Crystal & Symmetry & expt. & Functional & Average linear thermal expansion coefficient at 300 K [×10⁻⁶ K⁻¹] & Macroscopic Grüneisen parameter at 300 K & Constant-pressure heat capacity at 300 K [J/(mol K)] & Entropy at 298.15 K [J/(mol K)] \\
\hline
scheelite-type strontium molybdate(VI) (SrMoO4) & I41/a & linear thermal expansion coefficient = 11.5 10⁻⁶/K (powder, 298 to 1273 K, high-temperature X-ray diffraction), Grüneisen parameter = 0.995 (298 K, Hill average from single-crystal elastic constants, ultrasonic pulse), heat capacity = 27.982 cal/(mol K) (298 K), standard entropy = 136.6 J/(mol K) (298.15 K, low-temperature calorimetry) & DFT (r2SCAN) & 12.04 & 1.224 & 115.80 & 132.84 \\
GaInN2 & P-4m2 & - & DFT (r2SCAN) & 3.882 & 0.830 & 74.64 & 77.08 \\
Sc7Ti & P-6m2 & - & DFT-PBEsol & 8.638 & 0.885 & 200.00 & 268.96 \\
NiPd3In4 & Im-3m & - & PET-OMAD-S (machine-learned potential) & 18.20 & 2.906 & 203.44 & 341.20 \\
B2InSc6Sn & Fm-3m & - & DFT-PBEsol & 9.083 & 1.254 & 224.8 & 289.7 \\
wolframite-type indium orthoniobate (InNbO4) & - & - & DFT (r2SCAN) & 4.167 & 0.874 & 113.94 & 111.30 \\
Cu3In2O6Sc & C2/m & - & PET-OMAD-S (machine-learned potential) & 1.839 & 0.282 & 241.6 & 288.2 \\
Pt4SO3 & I-42m & - & DFT-PBEsol & 4.665 & 1.026 & 161.36 & 193.84 \\
chalcopyrite AgAlSe2 & I-42d & - & DFT-PBEsol & 3.742 & 0.436 & 92.68 & 151.40 \\
BiPt2SbSc2 & P-4m2 & - & PET-OMAD-S (machine-learned potential) & 9.741 & 1.779 & 144.90 & 220.32 \\
face-centered cubic palladium (Pd) & - & linear thermal expansion coefficient = 12 10⁻⁶/K (fcc, 295 K), Grüneisen parameter = 2.18 (fcc), heat capacity = 26.3 J/(mol K) (fcc), standard entropy = 37.6 J/(mol K) (298 K) & DFT (r2SCAN) & 11.62 & 2.322 & 25.79 & 37.44 \\
LuO8ScTa2 & P2 & - & DFT (r2SCAN) & 3.115 & 0.588 & 226.3 & 229.3 \\
BCSc6Sn2 & Fm-3m & - & PET-OMAD-S (machine-learned potential) & 8.082 & 1.189 & 217.9 & 262.3 \\
CuIn2 & Fm-3m & - & PET-OMAD-S (machine-learned potential) & 24.32 & 2.455 & 76.68 & 127.29 \\
C3GeHf4 & Pm-3m & - & DFT (r2SCAN) & 9.559 & 2.370 & 171.28 & 207.20 \\
ilmenite-type ZnGeO3 & R-3 & - & PET-OMAD-S (machine-learned potential) & 7.221 & 1.215 & 94.65 & 89.85 \\